DFT results

Calculations on SrAg2S2 in P-3m1 with DFT-PBEsol yield a ΔEf of -0.9 eV per atom. With MS2, we obtain for reedmergnerite (BNaO8Si3) a ΔEf of -2.7 eV per atom. With DFT-r2SCAN, we obtain for Ca2Cu2Te3 in C2/m, No. 12 a ΔEf of -1.1 eV per atom. With r²SCAN+rVV10, we obtain for Cs3CeSc2S6 in C2/m a ΔEf of -2.0 eV per atom. With DFT-PBEsol, we obtain for Na2Se3Zr in C2/m, No. 12 a ΔEf of -1.3 eV per atom. Calculations on minyulite (KAl2(PO4)2F·4H2O) with HSE06+D3 yield a ΔEf of -2.0 eV per atom. With DFT-PBEsol, we obtain for CuNi5Sb2 in R-3m, No. 166 a ΔEf of -0.1 eV per atom. Calculations on K2CaUSe4 in P2/m with r²SCAN+rVV10 yield a ΔEf of -1.8 eV per atom. With r²SCAN+U, we obtain for CrCs2F5ORb in Fmm2, No. 42 a ΔEf of -2.8 eV per atom. Calculations on GdY5Ag4Al2 in I4/mmm with DFT-HSE06 yield a ΔEf of -0.4 eV per atom. With DFT-r2SCAN, we obtain for CuLa2O6Zr in P2_1/m, No. 11 a ΔEf of -3.1 eV per atom. Calculations on Au17Ca2 in R-3m, No. 166 with DFT-r2SCAN yield a ΔEf of -0.3 eV per atom. Calculations on AgAl6Co6Ni2 in Fmmm, No. 69 with DFT-PBEsol yield a ΔEf of -0.3 eV per atom. Calculations on 2H-tantalum disulfide with DFT (LDA) (remark: doubtful: it includes the strain energy of another functional's geometry) yield a ΔEf of -1.2 eV per atom. In the lab, TaS2 (P63/mmc) shows a formation enthalpy of -354 kJ/mol (powder, Kubaschewski's thermochemical tables). With r²SCAN+rVV10, we obtain for La2MgSb4 in P-4m2, No. 115 a ΔEf of -1.0 eV per atom. With DFT-r2SCAN, we obtain for Li3TiF8 in Cmcm a ΔEf of -3.1 eV per atom. With DFT-r2SCAN, we obtain for As2Cs4KRb in P-6m2, No. 187 a ΔEf of -0.4 eV per atom. Calculations on GaIn2N3Ti9 in P-3m1, No. 164 with DFT-HSE06 (remark: doubtful: it includes the strain energy of another functional's geometry) yield a ΔEf of -0.9 eV per atom. With DFT-r2SCAN, we obtain for YRh2 in Fd-3m a ΔEf of -0.8 eV per atom. Measurements on YRh2 (Fd-3m) find a formation enthalpy of -196.2 kJ/mol, or -0.6778 eV/atom (powder, direct synthesis calorimetry at 1473 K). Calculations on NiPtZn6 in P4/mmm (1 + 1 superlattice) with PET-OMat-S (machine-learned potential) yield a ΔEf of -0.3 eV per atom. With MS1, we obtain for Cr2FeNi2Pt in P4mm, No. 99 (remark: doubtful: it includes the strain energy of another functional's geometry) a ΔEf of 0.0 eV per atom. Calculations on InNi2Sc in Fm-3m, No. 225 with DFT-r2SCAN yield a ΔEf of -0.5 eV per atom. With r²SCAN+rVV10, we obtain for silicon monoselenide in Pnma, No. 62 (no spin) a ΔEf of -0.2 eV per atom. With DFT-r2SCAN, we obtain for Cu2LaZn in R-3m, No. 166 a ΔEf of -0.2 eV per atom. With r²SCAN+rVV10, we obtain for CsGdTe2 in R-3m a ΔEf of -1.6 eV per atom. With DFT-r2SCAN, we obtain for BiCsO5Sr2 in Immm, No. 71 a ΔEf of -2.1 eV per atom. With optPBE-vdW, we obtain for Br3Cl3Cs2KMo in Fmm2, No. 42 a ΔEf of -1.7 eV per atom. With DFT (LDA), we obtain for a 2D form of IO2Ta in Cmcm, No. 63 (1 layer) (remark: doubtful: it includes the strain energy of another functional's geometry) a ΔEf of -2.5 eV per atom. Calculations on gallium antimonate in F-43m, No. 216 with TM yield a ΔEf of -1.3 eV per atom. With DFT (LDA), we obtain for AgAl3Y4 in Pmm2, No. 25 (remark: doubtful: it includes the strain energy of another functional's geometry) a ΔEf of -0.4 eV per atom. With r²SCAN+rVV10, we obtain for Rb3S8SnY3 in R-3m, No. 166 a ΔEf of -1.8 eV per atom. With DFT-PBEsol, we obtain for Ge2HgSe4Sn in Cmmm, No. 65 a ΔEf of -0.2 eV per atom.